First-principles data

Formula; Symmetry; System; Theory; Remark; Result; expt.
monoclinic CrMgAc2O6; No. 14; -; r2SCAN + SOC; -; spin magnetisation 0.19 T; -
trigonal PuSrRbBr6; No. 163; -; r2SCAN+U; -; site moments (Pu) 4.81 μB; -
orthorhombic ScCuCaSe3; No. 63; -; r2SCAN shifted to the HSE06 gap; -; "refractive index at long wavelengths 2.78; electronic permittivity 7.70; refractive index at 589 nm 3.14; birefringence at long wavelengths 0.113; birefringence at 589 nm 0.094; onset of direct absorption at 1 per μm 1.80 eV"; -
triclinic C15H10BrFO2S; No. 2; -; r2SCAN+rVV10; -; "mean Bader basin volume (C) 10.4 Å³; mean Bader basin volume (H) 6.5 Å³; mean Bader basin volume (O) 15.0 Å³; mean Bader basin volume (S) 15.9 Å³; mean Bader basin volume (Br) 34.8 Å³; mean Bader basin volume (F) 13.7 Å³"; -
tetragonal In4MnZnSe8; No. 81; -; r2SCAN+rVV10; -; formation energy -0.74 eV/atom; -
tetragonal Fe2Pb2OS2F2; No. 139; same cell size and shape as Ba2Fe2OS2F2; PET-OMat-S (machine-learned potential); -; lowest optical phonon at the zone centre (negative if imaginary) -47.19 cm⁻¹; -
orthorhombic Zn2MgS3; No. 36; -; DFT-r2SCAN; -; "energy above hull 17 meV/atom; cohesive energy 3.45 eV/atom; density 3.37 g/cm³"; -
tetragonal Zn2Pt2NiCoTi2; No. 115; -; DFT-r2SCAN; -; bulk modulus 187 GPa; -
Sc2CoCuSn2; P3m1; -; DFT-r2SCAN; -; formation energy -0.50 eV/atom; -
RbAg3Se2; C2/m; -; DFT-r2SCAN; -; "elastic constant (C11) 63.3 GPa; elastic constant (C12) 21.3 GPa; elastic constant (C13) 21.9 GPa; elastic constant (C22) 62.1 GPa; elastic constant (C23) 22.3 GPa; elastic constant (C33) 42.4 GPa"; -
Co2Ga3; P-4c2; -; DFT-r2SCAN; -; theoretical band gap 0.00 eV; -
SrCu; R-3m; -3% uniaxial strain along [0001]; DFT-HSE06; without LO-TO splitting; highest zone-center phonon 158 cm-1; -
C6H12N2NiO6; P21; (001) surface, ending in H over OH2 (out of CONH3), C (out of CH), COH, H (out of CH), CNH (out of CONH3) and O; r2SCAN+U+rVV10; -; moment within spheres of topmost atoms (Ni) 1.69 μB; -
orthorhombic AgAsS; No. 62; (010)-oriented surface, a half-occupied layer of AgAsS termination above AgAsS; DFT-r2SCAN; -; tensile surface stress averaged over directions 0.5 N/m; -
orthorhombic Ga2Ag9Ba3; No. 71; -; DFT-r2SCAN; -; volume 24.1 Å³/atom; -
tetragonal SnNbAs; No. 129; -; PBEsol+DMFT; -; "largest lasting moment of a d shell in the paramagnet 0.047 μB; largest instantaneous moment of a d shell 1.735 μB; mass enhancement of the quasiparticles 1.087"; -
monoclinic Ag10PtPd; No. 12; -; DFT-r2SCAN; -; "mean distance from Pd to its 12 nearest neighbours 2.867 Å; mean distance from Pt to its 12 nearest neighbours 2.866 Å"; -
1L-HfNBr/1L-In2Se3-tet; -; -; HSE06 with r2SCAN's spin-orbit shift; -; "theoretical lower sheet's gap 1.50 eV; theoretical upper sheet's gap 2.97 eV"; -
C10H10O2S2; C2/c; -; r2SCAN+rVV10; -; "elastic constant (C44) 10.4 GPa; elastic constant (C55) 5.3 GPa; elastic constant (C66) 2.5 GPa; elastic constant (C15) -9.8 GPa; elastic constant (C25) 1.7 GPa; elastic constant (C35) 1.0 GPa"; -
tetragonal CdHg2MgS4; No. 121; holes; r2SCAN + SOC; The undoped crystal's own electrons and holes change the coefficient by 10 μV/K or more up to 10¹⁸ per cm³ at 900 K, and the second set's often at heavier doping and lower temperature too. Those values hang on the gap, and on giving electrons and holes the same relaxation time. r2SCAN usually makes a gap too narrow. HSE06 gives these bands a gap of 1.74 eV; "highest power factor over relaxation time (300 K) 16 ×10¹⁰ W/(m K² s); highest power factor over relaxation time (600 K) 47 ×10¹⁰ W/(m K² s); highest power factor over relaxation time (900 K) 73 ×10¹⁰ W/(m K² s)"; -
orthorhombic NiGdGe2; No. 63; -; DFT-r2SCAN; -; bulk modulus 108 GPa; -
cubic Ir3Ni; No. 221; -; MACE-MPA-0 (machine-learned potential); -; bulk modulus 341 GPa; -
Pca21 HfO2(110)/Cmcm MgTi2O5(001), lattice match 3; -; -; r2SCAN+rVV10; -; "work of separation 2.23 J/m²; shortest distance across 1.82 Å; interface dipole -0.961 eV"; -
monoclinic IrInCl6; No. 5; -; DFT-HSE06; -; theoretical layer band gap 4.06 eV; -
gamma-titanium monoaluminide; No. 123; -; DFT-r2SCAN; -; bulk modulus 115 GPa; TiAl (γ, P4/mmm): bulk modulus = 111 GPa
hexagonal vanadium diboride; -; -; DFT (LDA); -; "lattice constant a 2.958 Å; lattice constant c 2.962 Å"; a = 2.998, c = 3.056 Å (295 K, diffraction)
triclinic Cr3Ca3N5; No. 2; -; DFT-r2SCAN; -; "elastic constant (C11) 185 GPa; elastic constant (C12) 102 GPa; elastic constant (C13) 55.2 GPa; elastic constant (C22) 166 GPa; elastic constant (C23) 110 GPa; elastic constant (C33) 166 GPa"; -
Ti6C5F; C2/m; -; DFT-r2SCAN; -; "interband ε2 (0.5 eV) 32; interband ε2 (0.75 eV) 21; interband ε2 (1 eV) 15; interband ε2 (1.25 eV) 11; interband ε2 (1.5 eV) 11; interband ε2 (2 eV) 11"; -
tetragonal VTi2Zr; No. 123; -; DFT-r2SCAN; -; "states at the Fermi level per eV per atom of its element (Zr 4d) 0.97; states at the Fermi level per eV per atom of its element (Ti 3d) 1.08; states at the Fermi level per eV per atom of its element (V 3d) 0.44"; -
cubic IrRhSc2; No. 225; -; DFT-r2SCAN; -; formation energy -1.11 eV/atom; -
Ba2MnSi2O7; P-421m; at 300 K; r2SCAN+U; -; "cubic forces at classical thermal displacements percent of harmonic 15; four phonon percent of heat carrying phonons scattering 7; tunnelling percent of conductivity 12"; -
orthorhombic SnSr3Se4; No. 25; -; r2SCAN and r2SCAN+rVV10; -; static dielectric constant 26.4; -